Calculated properties

Calculations on CuP4O11 (P-1, triclinic) with DFT-r2SCAN yield a volume of 12.3 Å³/atom. As measured, CuP4O11 (P-1) has a volume of 12.28 Å³/atom (diffraction).
Calculations on Sc2Ta4Zn3C3 (C2/c) with DFT-r2SCAN yield a ΔH_f of -0.58 eV/atom.
Calculations on picromerite (K2Mg(SO4)2·6H2O) with DFT-r2SCAN yield a size of the Mg NMR quadrupolar coupling C_Q of 5.58 MHz, a highest pure quadrupole resonance frequency of magnesium of 1.64 MHz, a principal EFG component V_zz at the S site of -0.74 ×10²¹ V/m², a η of the EFG at S of 0.48, a size of the S NMR quadrupolar coupling C_Q of 1.25 MHz and a highest pure quadrupole resonance frequency of sulfur of 0.648 MHz.
Calculations on ScCoC2 (Amm2, orthorhombic) with MACE-MPA-0 (machine-learned potential) yield a volume of 10.5 Å³/atom.
Calculations on Ta2VRe2 (I4mm, tetragonal) with DFT-r2SCAN yield a volume of 15.6 Å³/atom.
Calculations on Ti2OSe2 (Pnma) with r2SCAN+rVV10 yield a maximum local magnetic moment of 0.65 μ_B, a saturation magnetization of 0.06 T, a magnitude of the spin polarization at the Fermi level of 10 % and a FM stabilisation energy against the most favourable competing order of -10 meV per magnetic atom.
Calculations on interstitial H in InGa3N4 (Cm) (in the growth that favours it most) with r2SCAN with HSE06 band edges yield a defect formation enthalpy with the Fermi energy at midgap of 1.04 eV.
Calculations on PtTeBr2 (P21/m) with rVV10 yield a frequency of the lowest Γ-point optical mode (negative values denote imaginary frequencies) of 35.02 cm^-1.
Calculations on amorphous Fe0.6B0.28Ni0.12 alloy with DFT-r2SCAN (remark: a learned potential made the glass) yield a volumetric mass density of 7.34 g/cm³.
Calculations on Fr2Np2O7 (C2/m, monoclinic) with r2SCAN+U yield a maximum local spin magnetic moment μ_spin within a sphere of 0.86 μ_B.
With r2SCAN + SOC, we obtain for NiCoVS4 (Imma, orthorhombic) a μ_orb of Co (spins ∥ c) of 0.025 μ_B, a μ_orb of V (spins ∥ c) of -0.017 μ_B, an orbital moment μ_L of Co for spins parallel to the a axis of 0.020 μ_B and an orbital moment μ_L of V for spins parallel to the a axis of -0.022 μ_B.
With DFT-r2SCAN, we obtain for NiIrGa2 (P4/mmm, tetragonal) a K_0 of 205 GPa.
With r2SCAN+rVV10, we obtain for NaCaRuCl6 (P-31c) a distance to the convex hull of 35 meV/atom, a cohesive energy E_c of 3.74 eV/atom and a crystal density of 2.87 g/cm³.
With DFT-r2SCAN, we obtain for Hf2ZnN (Cmcm) an elastic stiffness C11 of 309 GPa, an elastic stiffness C12 of 98.9 GPa, an elastic stiffness C13 of 84.2 GPa, an elastic stiffness C22 of 276 GPa, an elastic stiffness C23 of 71.9 GPa and an elastic stiffness C33 of 389 GPa.
Calculations on YMn3Ga9 (C2/m, monoclinic) with DFT-PBEsol yield an electronic density of states near the Fermi level (within about 0.4 eV) of 0.633 states/eV per atom, a degree of spin polarisation around E_F of -12.84 % and a max. atomic spin moment m_s of 1.762 μ_B.
Calculations on Ba2Te3O8 (C2/c, monoclinic) with r2SCAN+rVV10 yield a modulus of elasticity in shear of 7.0 GPa, a Young's modulus E of 18.2 GPa, a transverse contraction ratio of 0.30, a crystal density of 4.14 g/cm³, a bulk modulus (K) of 12.9 GPa and an A^U of 2.5.
With r2SCAN+rVV10, we obtain for a-Al0.65Ta0.28Hf0.07Ox (remark: a learned potential made the glass) a mass per unit volume of 5.286 g/cm³, an elastic modulus of 120.475 GPa, a mean coordination of the cations of 4.948, an average bond length of 1.879 Å and a formation energy relative to the pure elements of -3.175 eV/atom.
With DFT-HSE06, we obtain for FeSb4 (C2221, orthorhombic) a calculated lowest direct bandgap of 0.96 eV, a calculated energy gap including spin-orbit interaction of 0.79 eV and a calculated direct band gap with SOC of 0.89 eV.
With DFT-r2SCAN, we obtain for A15 V3Sn (Pm-3n) an electronic density of states near the Fermi level (within about 0.4 eV) of 1.268 states/eV per atom.
With r2SCAN with HSE06 band edges, we obtain for a Ca vacancy (V_Ca) in monoclinic CaGe2O5 (in the growth limit that most favours this defect) a formation energy (charge +2, Fermi level at VBM) of 3.87 eV, a formation energy (charge +1, Fermi level at VBM) of 4.05 eV, a formation energy (charge -1, Fermi level at VBM) of 5.23 eV and a formation energy (charge -2, Fermi level at VBM) of 6.83 eV.
With DFT-r2SCAN, we obtain for BaSrHfZrO6 (P21, monoclinic) a calculated lowest direct bandgap of 4.22 eV and a calculated energy gap including spin-orbit interaction of 4.17 eV.
With DFT-r2SCAN, we obtain for AgAsO4 (C2/c) (at 600 K) a v_median of heat carriers along the axis of largest κ of 2.2 km/s and a median heat-carrier lifetime in the most thermally conductive direction of 7.3 ps.
Calculations on Cs2TlRuF6 (Fm-3m, cubic) with DFT-r2SCAN yield a hole effective density of states (Nv) at 300 K of 2.4e+21 cm⁻³, a valence-band separation E_v1 − E_v2 within the VBM spin channel of 0.00 eV and an absolute energy difference between the majority- and minority-spin VBMs of 0.38 eV.
With DFT-HSE06, we obtain for N substituting for O (site 1 of 2) in Ca2VO3 (Immm) (1 in 24) an energy of substitution of 3.91 eV.